Computed values

Cs3Ca2PbF9 in P-3m1 by DFT (r2SCAN) -> volume 19.7 Å³ per atom
C24H32CdN4O14S2 in P-1, triclinic by r2SCAN+rVV10 -> volume 9.5 Å³ per atom
LaNi4Ag in F-43m, cubic by PET-OMat-S (machine-learned potential) -> volume 15.1 Å³ per atom
K2CuTaSe4 in Fddd, orthorhombic by r2SCAN+rVV10 -> volume 28.5 Å³ per atom [measured: volume = 28.92 Å³/atom (293 K, diffraction)]
K5HCl4 in R-3m, rhombohedral by PET-MAD-S 1.6 (machine-learned potential) -> volume 29.6 Å³ per atom
Y2BiO2 in I4/mmm, tetragonal by r2SCAN+SOC -> volume 20.1 Å³ per atom
Ta2Ir in I4/mmm, tetragonal by DFT-LDA -> volume 16.1 Å³ per atom
BaGd2CuO5 (Gd-211) in Pnma, orthorhombic by r2SCAN+rVV10 -> volume 13.9 Å³ per atom [measured: volume = 14.16 Å³/atom (diffraction)]
CuSn2Sb3 in Cc, monoclinic by PET-OMat-S (machine-learned potential) -> volume 32.8 Å³ per atom
Mg2Nb2Ti in I4/mmm, tetragonal by mBEEF -> volume 18.6 Å³ per atom
Mg2Ga2Te2Se3 in P-3m1 by optPBE-vdW -> volume 27.0 Å³ per atom
ordered Hf0.25Ti0.75Si in Pmmm, orthorhombic by DFT (r2SCAN) -> volume 15.2 Å³ per atom
ordered Cs0.5Rb0.5H in P4/mmm, tetragonal by r2SCAN+rVV10 -> volume 29.0 Å³ per atom
YFe2Ga2B in P4/mmm, tetragonal by DFT (r2SCAN) -> volume 14.6 Å³ per atom
Ti5Mo3 in Pmm2, orthorhombic by r2SCAN+SOC -> volume 16.4 Å³ per atom
Ta2Al3 in Cmcm, orthorhombic, under 15 GPa by DFT (PBEsol) -> volume 14.9 Å³ per atom
Mg2RhAl3 in P6_3/mmc, hexagonal by DFT (r2SCAN) -> volume 16.7 Å³ per atom
NaTeO3 in R3, rhombohedral by DFT (r2SCAN) -> volume 12.6 Å³ per atom
Y3Co2In3 in C2/m, monoclinic by DFT (r2SCAN) -> volume 22.8 Å³ per atom
Ca2BiNbO6 in Cmc2_1, orthorhombic by DFT (r2SCAN) -> volume 15.4 Å³ per atom
B3N2Sb in P3m1, trigonal by BEEF-vdW -> volume 10.4 Å³ per atom
NaSnGaF6 in P312 by DFT (PBEsol) -> volume 14.4 Å³ per atom
Tm4Ni2InGe4 in C2/m, monoclinic by DFT (r2SCAN) -> volume 19.0 Å³ per atom [measured: volume = 19.06 Å³/atom (293 K, diffraction)]
Ta4SnC2As in P-6m2, hexagonal by hybrid DFT (HSE06) -> volume 14.8 Å³ per atom
CaLa4Pt4 in I4/m, tetragonal by DFT (r2SCAN) -> volume 29.6 Å³ per atom
TaPtS2Se2 in P2/m, monoclinic by rev-vdW-DF2 -> volume 20.9 Å³ per atom
Rb3Sn2(SO4)2Cl3 in C2/m, monoclinic by DFT (r2SCAN) -> volume 21.4 Å³ per atom
Sc3Mn2Ge3 in P63/mcm by DFT (r2SCAN) -> volume 17.9 Å³ per atom
Rb2AsOF5 in I4mm by DFT (r2SCAN) -> volume 17.4 Å³ per atom
beta-potassium tetrahydridoborate by RPBE -> volume 14.0 Å³ per atom [measured: volume = 12.01 Å³/atom (diffraction)]
C6H16CdN2O11 in C2/c by r2SCAN+rVV10 -> volume 8.6 Å³ per atom [measured: volume = 9.24 Å³/atom (293 K, diffraction)]
C10H8N2S2 in P21/c, at 1 GPa by rVV10 -> volume 9.9 Å³ per atom [measured: C10H8N2S2 (P21/c) at ambient pressure: volume = 10.94 Å³/atom (153 K, diffraction)]